[r²SCAN] Mg2Pt (space group I4/mcm): compliances at 0 K (S11 + S12) = 5.59 1/TPa, compliances at 0 K (S13) = -0.84 1/TPa, compliances at 0 K (S33) = 5.64 1/TPa
[r²SCAN+rVV10] C20H20N4O6S2 (space group P-1): energy above hull = 185 meV/atom, cohesive energy = 4.96 eV/atom, density = 1.66 g/cm³
[r²SCAN] AgMg2GaTe4 (space group I-42m), (102) surface: surface energy = 0.3 J/m2
[r²SCAN+rVV10] C6H16N4O6 (space group P2_1/c): electron density of states mass = 20 m_e, effective density of conduction states at 300 K = 2.2e+21 per cm³, distance to the next conduction band = 0.00 eV, hole density of states mass = 31 m_e, effective density of valence states at 300 K = 4.4e+21 per cm³, distance to the next valence band = 0.00 eV
[PBEsol+D3(BJ)] HgMg3S3Se (space group R3m): hole mass (harmonic mean over directions) = 0.392 m_e
[r²SCAN+U shifted to the HSE06 gap] NiO24P6Sb2Ti3 (space group R3): computed onset above band gap = 0.01 eV, onset of direct absorption at 10 per μm = 2.03 eV, efficiency of an ideal solar cell 0.5 μm thick by direct absorption = 10.5 %
[HSE06] C11H9CuN2O6P (space group P-1): sizes of the largest moments within atomic spheres (Cu) = 0.75 μB
[LDA] CeH6NaOs (space group F-43m), at 8 GPa: lowest optical phonon at the zone centre (negative if imaginary) = 160.7 cm⁻¹
[HSE06] Gd2S3-type Y2O3 (space group Pnma), -2% uniaxial strain along [010]: volume = 13 Å³/atom; vs measured: unstrained Y2O3 (Ia-3): volume = 15.07 Å³/atom (298 K, diffraction)
[r²SCAN+rVV10] Ga2GeTe4 (space group Cm): energy of formation = -0.2 eV/atom
[HSE06] Ga2NbRh3 (space group P4/mmm): volume = 14 Å³/atom
[r²SCAN+U] La2NiO4 (space group Cmce), (010) surface, ending in O over La, from the bulk band edges: surface ionization energy = 3.4 eV